DFT results

HSE06 gives MgTi3V5O16 (space group P1) a calculated lowest direct bandgap of 1.49 eV.
HSE06+D3 predicts that BaPo (space group Fm-3m, #225) has a calculated lowest direct bandgap of 2.43 eV, a bandgap calculated with spin–orbit coupling (SOC) of 1.14 eV, a ρ<sub>calc</sub> of 6.62 g cm⁻³ and a formation energy ΔE<sub>cp</sub> relative to the most competing phases of -280 meV/atom. Experimentally, it has a density of 6.3 g/cm³ (halite type).
HSE06 gives Sr2ZnN2 (space group I4/mmm) a calculated lowest direct bandgap of 1.67 eV.
r2SCAN+U gives RaSrMnWO<sub>6</sub> (space group F-43m, #216) a calculated lowest direct bandgap of 2.38 eV and a bandgap calculated with spin–orbit coupling (SOC) of 2.35 eV.
HSE06 gives Tl<sub>3</sub>GeF<sub>7</sub> (space group Cm, #8) a calculated lowest direct bandgap of 4.76 eV, a bandgap calculated with spin–orbit coupling (SOC) of 4.10 eV and a calculated direct band gap with SOC of 4.62 eV.
HSE06 gives Ti2IBr2Cl (space group Pmn21) a calculated lowest direct bandgap of 2.74 eV and a bandgap calculated with spin–orbit coupling (SOC) of 2.54 eV.
HSE06 predicts that AsP (space group P-3m1, #164) has a calculated lowest direct bandgap of 1.87 eV, a bandgap calculated with spin–orbit coupling (SOC) of 0.24 eV and a calculated direct band gap with SOC of 1.86 eV. In experiments on AsP (alloy, Cmce), the band gap is 0.23 eV (FTIR absorption). In experiments on P0.5As0.5 (alloy, Cmce), the band gap is 0.26 eV (absorption edge from polarised infrared reflection).
r2SCAN+rVV10 predicts that BiPaS<sub>3</sub> (space group P2<sub>1</sub>/m, #11) has a calculated lowest direct bandgap of 0.12 eV and a bandgap calculated with spin–orbit coupling (SOC) of 0.00 eV.